First-principles data

zinc indium telluride in P-42m / r2SCAN meta-GGA (remark: doubtful) / static dielectric constant: 11.9
Bi1 Mg14 Zr1 in Amm2 / r2SCAN meta-GGA / electrons per atom (filled shells, Zr 4d): 3.8 / band centre from the Fermi level (filled shells, Zr 4d): -1.37 eV / electrons per atom (filled shells, Bi 6s): 1.9 / band centre from the Fermi level (filled shells, Bi 6s): -11.74 eV / electrons per atom (filled shells, Bi 6p): 4.3 / band centre from the Fermi level (filled shells, Bi 6p): -3.56 eV
silver indium telluride in R3m / r2SCAN meta-GGA (remark: metallic, and in good metals electrons carry most of the heat; the lattice part leaves out scattering by electrons, so may be too high) / lowest optical phonon at the zone centre (negative if imaginary): 26.01 cm⁻¹ / mean lattice thermal conductivity at 300 K: 1.234 W/(m K) / lattice thermal conductivity across the c axis at 300 K: 1.429 W/(m K) / mean lattice thermal conductivity at 300 K with a single isotope of each element: 1.237 W/(m K) [measured: AgInTe2 (I-42d): thermal conductivity 2.05 W/(m K) (polycrystal, 295 K, laser flash); AgInTe2 (chalcopyrite, I-42d): thermal conductivity 0.015 W/(cm K)]
As1 Li2 Ni3 O8 in R-3 / r2SCAN+U / vibrational free energy (50 K): 80 meV/atom / vibrational free energy (100 K): 79 meV/atom / vibrational free energy (200 K): 75 meV/atom / vibrational free energy (298 K): 64 meV/atom / vibrational free energy (600 K): -2 meV/atom / vibrational free energy (1000 K): -144 meV/atom
Ag1 Ge1 P1 Se1 in R3m / DFT (PBEsol) (remark: without LO-TO splitting) / highest zone-center phonon frequency: 351 cm⁻¹
Cd3 Hg3 Se5 Te1 in P3m1, -1% biaxial strain in the (10-10) plane / PET-OMat-S (machine-learned potential) / lowest optical phonon at the zone centre (negative if imaginary): 14.96 cm⁻¹
Ca5 O6 Pd1 in C2/m / r2SCAN meta-GGA / elastic constant (C46): 11.2 GPa
Ti3Cu2 in I4/mmm, (101) surface, 12.0 Å film / HSEsol / work function: 3.66 eV